Simulation summary

## Ni₂Pt₅B₄ (space group C2/m)
DFT-r2SCAN results
volume: 11.6 A^3/atom

## Pb₂HgSnS₄ (space group Pmm2)
DFT-r2SCAN results
volume: 24.7 A^3/atom

## AgSb3 (space group P4/mmm)
HSEsol+SOC results
volume: 24.2 A^3/atom

## HfZr₂O₆ (space group P3̄m1)
DFT (LDA) results
volume: 10.5 A^3/atom

## Ca2MgZn6 (space group P-3m1)
DFT-r2SCAN results
volume: 19.6 A^3/atom

## Mg₂Cu (space group P6₃/mmc)
DFT-r2SCAN results
volume: 17.4 A^3/atom
experiment: Mg2Cu (Fddd): volume = 18.22 Å³/atom (diffraction)

## V₆Mo (space group C2/m)
DFT-r2SCAN results
volume: 13.6 A^3/atom

## InSnSiN3 (space group Pm)
r2SCAN+rVV10 results
volume: 18.3 A^3/atom

## MoTeCl2O2F4 (space group Cm)
r2SCAN+rVV10 results
volume: 17.8 A^3/atom

## rock-salt ZrN, -1.5% biaxial strain in the (111) plane
TM results
volume: 11.8 A^3/atom
experiment: unstrained ZrN (Fm-3m): volume = 11.99 Å³/atom (diffraction)

## Ca₅Pt₂ (space group C2/c)
DFT-r2SCAN results
volume: 29.0 A^3/atom

## BaIr5B3 (space group P1)
DFT-r2SCAN results
volume: 15.6 A^3/atom